Computed values

## tetragonal La-Ni-Ga compound La2Ni2Ga (space group P4/mbm)
r²SCAN results
imaginary dielectric function ε2 (interband only) at 0.5 eV: 79
imaginary dielectric function ε2 (interband only) at 0.75 eV: 59
imaginary dielectric function ε2 (interband only) at 1 eV: 35
imaginary dielectric function ε2 (interband only) at 1.25 eV: 28
imaginary dielectric function ε2 (interband only) at 1.5 eV: 27
imaginary dielectric function ε2 (interband only) at 2 eV: 21

## monoclinic OSc2Se2 (space group C2/m), (010) slab
HSE06, as a correction to r²SCAN results
remark: about 1.2 eV more on a face of like energy
surface electron affinity (EA) from the HSE06 hybrid functional: 3.21 eV
surface IP (HSE06, most stable facet): 5.19 eV

## Li2BaV2O7 (space group R32)
r²SCAN results
atomic volume: 17.6 Å^3/atom

## monoclinic MnInF5 (manganese indium fluoride) (space group C2/c)
r²SCAN+U results
energy above the ground-state hull: 39 meV atom⁻¹
density: 4.25 g/cm³

## Mg3NiO4 (space group Pm-3m), at 600 K
r²SCAN+U results
median heat-carrier MFP: 77 nm
median vg of heat-carrying phonons: 5.2 km s⁻¹
median relaxation time of heat-carrying phonons: 11 ps

## monoclinic AsTe2 (space group C2/m), applied [001]–[010] shear of +3%
r²SCAN results
lowest zone-centre optic mode frequency (negative when imaginary): 37.85 cm^-1

## Ba3WN4 (space group Pmn21)
r²SCAN results
conduction-band effective mass: 0.96 m₀

## monoclinic O7Si2Y2 (space group P21/m), hole-type charge carriers
r²SCAN + spin-orbit coupling results
(S²σ/τ)_max at T = 300 K: 7.1 ×10¹⁰ W/(m K² s)
(S²σ/τ)_max at T = 600 K: 12 ×10¹⁰ W/(m K² s)

## orthorhombic Y-Ni-Sn compound Y3Ni6Sn5 (space group Immm)
r²SCAN results
number of electrons in occupied 4d states per Y atom: 2.2
centre of gravity of the occupied Y 4d states with respect to the Fermi energy: -2.62 eV
number of electrons in occupied 3d states per Ni atom: 8.9
centre of gravity of the occupied Ni 3d states with respect to the Fermi energy: -1.81 eV
number of electrons in occupied 5s states per Sn atom: 1.4
centre of gravity of the occupied Sn 5s states with respect to the Fermi energy: -8.02 eV

## tetragonal La4Au2O (lanthanum gold oxide) (space group I4/mmm)
r²SCAN results
density: 8.45 g/cm³
energy relative to competing phases: 41 meV atom⁻¹
atomization energy per atom: 5.00 eV/atom
N(EF): 0.84 per eV per atom

## rhombohedral Y-Zr-Rh compound YZr3Rh4 (space group R-3m)
r²SCAN results
imaginary dielectric function ε2 (interband only) at 0.5 eV: 80
imaginary dielectric function ε2 (interband only) at 0.75 eV: 60
imaginary dielectric function ε2 (interband only) at 1 eV: 39
imaginary dielectric function ε2 (interband only) at 1.25 eV: 29
imaginary dielectric function ε2 (interband only) at 1.5 eV: 26
imaginary dielectric function ε2 (interband only) at 2 eV: 19

## rutile-type ZrO2 (space group P42/mnm)
GGA-PBEsol results
atomic volume: 12.7 Å^3/atom
observed: ZrO2 (P21/c): volume 11.74 Å³/atom (diffraction)

## cubic LaCd (100)/orthorhombic SrRuO3 (010) junction
r²SCAN+rVV10 results
work of interfacial separation: 5.64 J/m²
minimum interfacial distance: 2.33 Å
work function of the film minus that of the substrate: -1.95 eV

## Ca2CoSi (space group Fmm2)
r²SCAN+rVV10 results
magnitude of CQ(Co): 28.1 MHz
position of the highest-frequency peak in the cobalt NQR spectrum: 5.84 MHz
principal component of the electric field gradient at the silicon site: 4.40 ×10²¹ V/m²
ηQ(Si): 0.02

## trigonal LiTi3Se6 (lithium titanium selenide) (space group P-3m1)
r²SCAN+rVV10 results
average QTAIM charge of Li: 0.89 e
average QTAIM charge of Ti: 1.68 e
average QTAIM charge of Se: -0.99 e

## rhombohedral Ti6Mo2Ge (titanium molybdenum germanide) (space group R-3), (11-23) slab
r²SCAN results
surface formation energy: 1.94 J/m²

## Fd-3m MgAl2O4(110) on P-4m2 AlGaAs2(112) [zincblende (110)]
r²SCAN+rVV10 results
work of interfacial separation: 1.39 J/m²
minimum interfacial distance: 1.80 Å
interface dipole Δ: -1.37 eV

## tau-boride B6Hf2Ni21, (110) slab, NSP calculation
GGA-PBEsol results
surface formation energy: 2.78 J/m²

## tetragonal Sc2InYN4 (scandium indium yttrium nitride) (space group P4mm)
GGA-PBEsol results
lowest zone-centre optic mode frequency (negative when imaginary): 106.8 cm^-1
lattice thermal conductivity (κxx + κyy + κzz)/3 at 300 K: 9.727 W/(m·K)
lattice thermal conductivity perpendicular to the c axis at 300 K: 11.16 W/(m·K)
lattice contribution to the c-axis thermal conductivity at 300 K: 6.864 W/(m·K)
average κL at 300 K (isotopically pure): 9.731 W/(m·K)

## tetragonal Cl2Cu2O4Sr3 (space group I4/mmm)
r²SCAN results
atomic volume: 16.0 Å^3/atom

## tetragonal RbSn2Br5 (rubidium tin bromide) (space group I4/mcm), r2SCAN+rVV10 optimized structure
PBE0 results
calculated energy band gap: 3.69 eV
observed: optical gap 3.08 eV (powder, 295 K, diffuse reflectance)

## Hf2NiP (space group P21/m), (100) surface, ending in P over Hf
r²SCAN results
isotropic part of the surface stress tensor (positive for tension): 0.2 N/m

## hexagonal Tl2AgAuTe2 (thallium silver gold telluride) (space group P-6m2)
r²SCAN+rVV10 results
shortest Ag–Te bond length: 2.73 Å
shortest Au–Te bond length: 2.73 Å
shortest Tl–Ag bond length: 3.54 Å

## tetragonal HgCl2 (mercury chloride) (space group P42/mnm)
an optimally tuned hybrid (PBE-based) results
optimally tuned short-range exact-exchange fraction: 41.3 %
Wannier spread Ω of the orbital used for tuning: 1.61 Å²